First-principles data

| compound | space group | case | method | remark | result | experiment |
|---|---|---|---|---|---|---|
| Na2SrSnCl6 | R3 | - | HSE06+BSE | - | lowest direct exciton binding energy 0.887 eV; E_opt (first bright exciton) 3.828 eV; BSE refractive index at 589 nm 2.024 | - |
| Pd3InSnBi | R3 | - | DFT-PBEsol | - | C33 158.5 GPa; C44 29.90 GPa; ν_VRH 0.431; speed of sound (longitudinal, polycrystalline) 3.437 km s⁻¹; vt (polycrystal) 1.194 km s⁻¹; Debye characteristic temperature from elastic data 148.6 K | - |
| Ca₃AlO | Pm-3m | +0.5% uniaxial deformation along [110] | AM05 | doubtful: the k-mesh, or the interpolation on it, may be too coarse | mean atomic volume 22.2 Å³ per atom | - |
| Se (elemental selenium) | Cmcm | - | PBEsol+SOC | - | computed E_gap 0.68 eV | Se (hexagonal selenium, P3121): band gap = 1.8 eV (quoted experimental value) |
| NaPuSn₂Br₈ | P-1 | - | r2SCAN+rVV10 | - | density-of-states mass of conduction electrons 8.1 m_e; NC (300 K) 5.7e+20 cm⁻³; spacing of the two lowest conduction bands in the spin channel of the CBM 0.01 eV; energy offset to the CBM of the other spin channel 1.48 eV; effective hole mass for density of states calculations 19 m_e; Nv at 300 K 2.1e+21 cm⁻³ | - |
| NiSe3O9 | Cc | - | r2SCAN+U | - | stiffness matrix element C11 64.5 GPa; stiffness matrix element C12 34.2 GPa; stiffness matrix element C13 22.3 GPa; stiffness matrix element C22 56.6 GPa; stiffness matrix element C23 31.8 GPa; stiffness matrix element C33 47.3 GPa | - |
| ScInAl₂N₄ | R-3m | - | DFT (LDA) | - | computed E_gap 1.40 eV | - |
| Na₃H₂At | I4/mmm | - | DFT-PBEsol | - | effective mass of electrons 0.45 m_e | - |
| monolayer YOI stacked on monolayer ZrS₃ | - | - | HSE06 with r2SCAN's spin-orbit shift | - | computed Eg(ZrS₃) 2.01 eV; computed Eg(YOI) 4.44 eV | - |
| K2TcBr6 | Fm-3m | - | r2SCAN+rVV10 | - | energy above hull (E_hull) 6 meV/atom; cohesive energy (E_coh) 3.20 eV per atom; density 4.01 g cm⁻³ | - |
| half-Heusler titanium cobalt antimonide | - | electrons | r2SCAN + SOC | The undoped crystal's own electrons and holes change the coefficient by 10 μV/K or more up to 10¹⁹ per cm³ at 900 K, and the second set's often at heavier doping and lower temperature too. Those values hang on the gap, and on giving electrons and holes the same relaxation time. HSE06 gives these bands a gap of 1.40 eV | Seebeck coefficient S at T = 300 K and doping concentration 1e+18 cm⁻³ -685 μV/K; Seebeck coefficient S at T = 300 K and doping concentration 1e+19 cm⁻³ -487 μV/K; Seebeck coefficient S at T = 300 K and doping concentration 1e+20 cm⁻³ -291 μV/K; Seebeck coefficient S at T = 300 K and doping concentration 1e+21 cm⁻³ -116 μV/K | - |
| CaMg(SO₄)₂ | P-3m1 | - | DFT-r2SCAN | - | in-plane (ab) electron effective mass 0.72 m_e; me* along c 0.85 m_e | - |
| La₂Mg | I4/mmm | - | DFT-r2SCAN | - | log-log slope of magnetic moment versus volume 1.15; bulk modulus 29.5 GPa | - |
| HfTiO4 | P2/c | Al on Ti's site | r2SCAN with HSE06 band edges | - | donor level (+/0) below Ec 4.08 eV; acceptor level (0/-) above Ev 0.97 eV; acceptor level (0/-) below Ec 3.86 eV | - |
| LiScNiSi | F-43m | neutral Li-on-Si antisite, 32-atom cell | DFT-HSE06 | doubtful: the moment doesn't fit the electron count, so bands are partly filled on this k-mesh | computed widest gap in the density of states around EF 0.340 eV; computed highest occupied to lowest unoccupied eigenvalue gap 0.000 eV; cell spin magnetic moment 1.25 μ_B; max. atomic spin moment ms 0.126 μ_B | - |
| RbIBr2 | R-3m | - | PET-OMAD-S+D3(BJ) (machine-learned potential) | - | lowest zone-center optical phonon frequency (negative if imaginary) 44.08 cm⁻¹ | - |
| CoPtSe4 | P2/m | sheet, 3 layers | optPBE-vdW | - | cleaving energy 0.62 J/m² | - |
| CrBr2Cl | P1 | - | rVV10 | without LO-TO splitting | ω_max(Γ) 316 cm⁻¹ | - |
| cubic trimagnesium dinitride | - | scandium-for-magnesium substitution, at the chemical potential limit most favorable to the defect | r2SCAN with HSE06 band edges | further charges may be stable | E_f(q = +1, EF = E_VBM) -1.49 eV; E_f(q = 0, EF = E_VBM) 1.23 eV | - |
| InSe (0001) (P-6m2) deposited on tetragonal Sm₂O₂Te (101) | - | - | r2SCAN+rVV10 with HSE06 band edges | 4f levels left out | barrier height for holes going from InSe to Sm₂O₂Te -1.55 eV; barrier height for electrons going from Sm₂O₂Te to InSe -2.47 eV | - |
| Y₂Pd₅In | I4mm | - | DFT-r2SCAN | - | unscreened Drude plasma frequency ħω_p 3.36 eV; lowest principal unscreened plasma frequency 3.28 eV; energy of the lowest plasmon mode 10.95 eV; LSPR quality factor −ε′/ε″ (λ = 633 nm) 0.13; solar absorptance αs (opaque) 41 %; visible transmittance T_vis at a film thickness of 10 nm 28 % | - |
| amorphous Ge22Te46Se32 | - | - | r2SCAN+rVV10 | a learned potential made the glass; this method failed its lab check; its conductivities tend to be low | Allen-Feldman thermal conductivity at 600 K 0.128 W/(m·K) | - |
| BaMgAlSn2 | I-4m2 | - | DFT-HSE06 | - | formation energy from the elements -0.42 eV per atom | - |
| Ca₃PtO₆ | R-3 | - | DFT-r2SCAN | - | stiffness matrix element C11 182 GPa; stiffness matrix element C12 81.0 GPa; stiffness matrix element C13 88.9 GPa; stiffness matrix element C33 138 GPa; stiffness matrix element C44 38.5 GPa; stiffness matrix element C14 1.7 GPa | - |
| AgCr(SO₄)₂ | C2/m | - | r2SCAN+U | - | ratio of bulk to shear moduli (K/G) 1.90; longitudinal speed of sound 4.80 km s⁻¹; shear-wave speed cs 2.67 km s⁻¹; average speed of sound 2.98 km s⁻¹; TD 382 K; theoretical minimum κL 1.1 W/(m·K) | - |
| Sc₃Zr₂ | R-3m | - | DFT-r2SCAN | - | N_3d(EF) of Sc in states/(eV·Sc atom) 1.08; N_4d(EF) of Zr in states/(eV·Zr atom) 1.15 | - |
| YAlGeO5 | Pbam | - | DFT-r2SCAN | - | electronic contribution to the dielectric constant 3.65; ionic part of the relative permittivity 7.78; n 1.91; birefringence Δn 0.054; R (below Eg) 0.098; electronic polarizability 9.48 Å³ per formula unit | - |
| TlTiF₄ | C2/c | - | r2SCAN+U | - | TN 5.0 K; magnetic transition temperature from mean-field theory (MFT) 11 K; TCW -9.8 K; magnon bandwidth W 5.9 meV; maximum magnon velocity v_max 2.5 km s⁻¹ | - |
| SrCaBi₄ | Pm | - | r2SCAN+rVV10 | - | mean atomic volume 32.0 Å³ per atom | - |
| CePuI₄ | Imma | - | r2SCAN+U | - | magnetic moment on the cerium atom 1.50 μ_B; magnetic moment on the plutonium atom 5.63 μ_B | - |
| RbPdGa4Ge2 | P4/mmm | - | r2SCAN+rVV10 | - | formation energy from the elements -0.23 eV per atom | - |
| Sr2Au3Sn | Imm2 | - | DFT-r2SCAN | - | density of states at the Fermi level with spin-orbit coupling 0.52 per eV per atom | - |